[r2SCAN] CoSn2 (Fm-3m): mass density = 8.50 g/cc, formation energy ΔE_cp relative to the most competing phases = 58 meV atom⁻¹, E_coh per atom = 3.69 eV/atom, DOS at E_F = 0.56 per eV per atom
[r2SCAN] GdIr3B2 (P6/mmm): mass density = 15.62 g/cc, E_coh per atom = 7.03 eV/atom, DOS at E_F = 0.14 per eV per atom
[PBEsol] LaNi2Sb2 (P4/nmm): total magnetic moment per atom = 0.00 μB/atom
[r2SCAN] hexagonal MnNiGa (P6_3/mmc): largest atom-resolved magnetic moment = 3.76 μ_B, magnetisation μ_0M = 1.19 T, magnitude of the spin polarisation of the Fermi-level density of states = 3 %, energy of the lowest non-ferromagnetic order relative to the ferromagnetic state = 32 meV per magnetic atom
[PET-OMat] MnFeBe4 (P-3m1): isochore slope dP/dT at 300 K computed with a machine-learned force field = 5.16 MPa/K
[LDA] TaCoP (Pnma), Cu in an interstitial position: binding energy E_b of one inserted Cu atom = -5.44 eV, partial atomic volume of a single added Cu atom = 18.8 Å³, change in total magnetization of the cell upon insertion of one Cu atom = 0.00 μ_B
[r2SCAN] Sc2Co3Si (R-3m): theoretical band gap E_g = 0.00 eV
[PBEsol] B2 CoAl (Pm-3m): Debye temperature (elastic) = 638.4 K [measured: Debye temperature = 630 K (calorimetric, adiabatic low-temperature calorimetry)]
[PET-OMAD-S (machine-learned potential)] rock salt ZrC, under 16 GPa: mean atomic volume = 11.9 Å³/atom [measured: ZrC (Fm-3m) at ambient pressure: volume = 12.98 Å³/atom (298 K, diffraction)]
[PET-OMAD-S (machine-learned potential)] LiCuGa2Te4 (I-4): heat of formation = -0.40 eV/atom
[SevenNet-0 (machine-learned potential)] LaNbSe4 (C2/c) (remark: without LO-TO splitting): highest optical phonon frequency at Γ = 262 1/cm
[r2SCAN+U] MnSO3·H2O (C2): heat of formation = -1.46 eV/atom